formula, symmetry, case, measured, theory, remark, result
OsScGe, No. 189, -, -, r²SCAN, "metallic, and in good metals electrons carry most of the heat", electronic heat conductivity λe at 300 K by the Wiedemann–Franz–Lorenz law 7.9 W/m·K; B/G ratio 1.79; longitudinal wave speed cL 5.43 km/s; transverse sound velocity 3.08 km/s; Debye sound velocity vD 3.42 km/s; Debye temperature 404 K; minimum lattice thermal conductivity κ_min 1.0 W/m·K
V6GeAs, No. 200, -, -, r²SCAN, "metallic, and in good metals electrons carry most of the heat", electronic heat conductivity λe at 300 K by the Wiedemann–Franz–Lorenz law 8.1 W/m·K; B/G ratio 2.06; longitudinal wave speed cL 6.86 km/s; transverse sound velocity 3.72 km/s; Debye sound velocity vD 4.15 km/s; Debye temperature 524 K; minimum lattice thermal conductivity κ_min 1.4 W/m·K
γ-Nb4N3, I4/mmm, at 300 K, -, r²SCAN, "metallic, and in good metals electrons carry most of the heat; the lattice part leaves out scattering by electrons, so may be too high", electronic heat conductivity λe at 300 K by the Wiedemann–Franz–Lorenz law 20 W/m·K; phononic part of the thermal conductivity for heat flow along the crystallographic a axis 35 W/m·K; b-direction phonon thermal conductivity kph 35 W/m·K; lattice thermal conductivity along the c axis 26 W/m·K
CoGaGe, F-43m, -, -, r²SCAN, "metallic, and in good metals electrons carry most of the heat", electronic heat conductivity λe at 300 K by the Wiedemann–Franz–Lorenz law 34 W/m·K; B/G ratio 3.15; longitudinal wave speed cL 5.12 km/s; transverse sound velocity 2.42 km/s; Debye sound velocity vD 2.72 km/s; Debye temperature 332 K; minimum lattice thermal conductivity κ_min 0.93 W/m·K
Zn4MoHf, No. 216, -, -, r²SCAN, "metallic, and in good metals electrons carry most of the heat", electronic heat conductivity λe at 300 K by the Wiedemann–Franz–Lorenz law 17 W/m·K; B/G ratio 1.64; longitudinal wave speed cL 5.24 km/s; transverse sound velocity 3.04 km/s; Debye sound velocity vD 3.38 km/s; Debye temperature 410 K; minimum lattice thermal conductivity κ_min 1.0 W/m·K
Rh6MgSi4, No. 187, -, -, r²SCAN, "metallic, and in good metals electrons carry most of the heat", electronic heat conductivity λe at 300 K by the Wiedemann–Franz–Lorenz law 29 W/m·K; B/G ratio 2.55; longitudinal wave speed cL 6.34 km/s; transverse sound velocity 3.22 km/s; Debye sound velocity vD 3.61 km/s; Debye temperature 445 K; minimum lattice thermal conductivity κ_min 1.2 W/m·K
Be13Sr, No. 226, -, -, r²SCAN, "metallic, and in good metals electrons carry most of the heat", electronic heat conductivity λe at 300 K by the Wiedemann–Franz–Lorenz law 43 W/m·K; B/G ratio 0.80; longitudinal wave speed cL 10.3 km/s; transverse sound velocity 7.06 km/s; Debye sound velocity vD 7.69 km/s; Debye temperature 1060 K; minimum lattice thermal conductivity κ_min 2.9 W/m·K
BaRhAl4Si2, P4/mmm, -, -, r²SCAN, "metallic, and in good metals electrons carry most of the heat", electronic heat conductivity λe at 300 K by the Wiedemann–Franz–Lorenz law 25 W/m·K; B/G ratio 1.63; longitudinal wave speed cL 6.14 km/s; transverse sound velocity 3.57 km/s; Debye sound velocity vD 3.96 km/s; Debye temperature 441 K; minimum lattice thermal conductivity κ_min 1.0 W/m·K
NiPtSi, P4/nmm, -, -, r²SCAN, "metallic, and in good metals electrons carry most of the heat", electronic heat conductivity λe at 300 K by the Wiedemann–Franz–Lorenz law 73 W/m·K; B/G ratio 2.96; longitudinal wave speed cL 5.21 km/s; transverse sound velocity 2.52 km/s; Debye sound velocity vD 2.83 km/s; Debye temperature 361 K; minimum lattice thermal conductivity κ_min 1.1 W/m·K
Al2GaCo, No. 63, -, -, r²SCAN, "metallic, and in good metals electrons carry most of the heat", electronic heat conductivity λe at 300 K by the Wiedemann–Franz–Lorenz law 37 W/m·K; B/G ratio 1.70; longitudinal wave speed cL 6.26 km/s; transverse sound velocity 3.59 km/s; Debye sound velocity vD 3.99 km/s; Debye temperature 495 K; minimum lattice thermal conductivity κ_min 1.3 W/m·K
MnTh2N3, Immm, -, -, r²SCAN, "metallic, and in good metals electrons carry most of the heat", "κe at 300 K (Wiedemann–Franz, PBEsol) 16 W/m·K; B/G ratio 1.83; longitudinal wave speed cL 5.70 km/s; transverse sound velocity 3.21 km/s; Debye sound velocity vD 3.57 km/s; Debye temperature 436 K; minimum lattice thermal conductivity κ_min 1.1 W/m·K"
In2Ag2MgLa, No. 164, -, -, r²SCAN, "metallic, and in good metals electrons carry most of the heat", electronic heat conductivity λe at 300 K by the Wiedemann–Franz–Lorenz law 22 W/m·K; B/G ratio 2.65; longitudinal wave speed cL 3.68 km/s; transverse sound velocity 1.85 km/s; Debye sound velocity vD 2.07 km/s; Debye temperature 214 K; minimum lattice thermal conductivity κ_min 0.49 W/m·K
IrGe, No. 62, -, "Debye temperature 160 K (polycrystal, calorimetric, T^3 term of normal-state low-temperature heat capacity)", r²SCAN, "metallic, and in good metals electrons carry most of the heat", electronic heat conductivity λe at 300 K by the Wiedemann–Franz–Lorenz law 21 W/m·K; B/G ratio 2.72; longitudinal wave speed cL 4.43 km/s; transverse sound velocity 2.20 km/s; Debye sound velocity vD 2.47 km/s; Debye temperature 294 K; minimum lattice thermal conductivity κ_min 0.79 W/m·K